DFT results

According to r²SCAN+rVV10, CsTc2Br9 (space group P-6m2) has a net magnetic moment μ of 0.00 μ_B/atom.
At the r²SCAN+rVV10 level, Cs2Mn3Te4 (space group Ibam) shows a ρ_calc of 5.00 g/cm3, an E_compound − E_competing phases of -85 meV/atom and an E_coh per atom of 3.39 eV/atom.
According to r²SCAN+U, the potassium magnesium chromium fluoride KMgCr2F9 (space group P3m1, No. 156) has a net magnetic moment μ of 0.00 μ_B/atom.
At the DFT-PBEsol level, the potassium tin phosphide KSnP (space group P63mc, No. 186) (remark: doubtful) shows an ε_∞ (isotropic average) of 9.188, a direction-averaged lattice contribution to the thermal conductivity at 300 K of 3.935 W/m·K, an in-plane (⊥ c) lattice thermal conductivity at 300 K of 4.918 W/m·K, a lattice thermal conductivity κ_L along c at 300 K of 1.967 W/m·K, a directionally averaged lattice thermal conductivity at 300 K without isotope scattering of 4.058 W/m·K and a long-wavelength index of refraction (isotropic average) of 3.031.
According to PBEsol, harmonic, intermetallic CaPd3Be2 (space group P6/mmm, No. 191) has a lowest Γ-point optical phonon frequency (PBEsol, negative if imaginary) of 91 cm-1, a highest Γ-point phonon frequency without LO-TO splitting (PBEsol) of 567 cm-1, a minimum phonon wavenumber over wave vectors that double the unit cell (DFT-PBEsol, negative when imaginary) of -43 cm-1, a most negative phonon frequency (PBEsol, 0 if no imaginary modes) of -43 cm-1 and a PBEsol highest phonon frequency ω_max of 600 cm-1.
At the DFT-r2SCAN level, Zr2N2S (space group P-3m1, No. 164) (biaxially strained by +1.5% in the (0001) plane) shows an energy difference ΔE with respect to the unstrained lattice of 6.672 meV/atom and a mean in-plane normal stress in the tension-positive convention of 4.909 GPa.
According to DFT-r2SCAN, AgAlTe2 (space group I-42d) has an atomic volume of 30.7 A^3/atom. Experiment gives it a volume of 29.31 Å³/atom (diffraction).
At the DFT-r2SCAN level, MgGeF6 (space group R-3, No. 148) shows an atomic volume of 11.9 A^3/atom.
At the VASP (PBE+U) level, the carbon–germanium complex in Al4Ga32N36 shows a level position in the gap, E_t − E_VBM of 0.2993 eV, a classical barrier for hole capture of 0.00131 eV, a DLTS peak temp. of 138 K and an E_PL of 2.86 eV.
At the DFT-r2SCAN level, the mercury tin fluoride Hg3SnF6 (space group R-3, No. 148) shows a ρ_calc of 7.75 g/cm3, an E_compound − E_competing phases of 3 meV/atom and an E_coh per atom of 2.91 eV/atom.
At the GLLB-SC level, the scandium aluminum nitride ScAlN2 (space group P4/mmm, No. 123) (-1.5% uniaxial deformation along [110], cell otherwise fixed) shows an electron effective mass m* of 0.34 m_e.
According to r²SCAN+rVV10, the strontium bromide SrBr2 (space group Pnnm, No. 58) has a net magnetic moment μ of 0.00 μ_B/atom.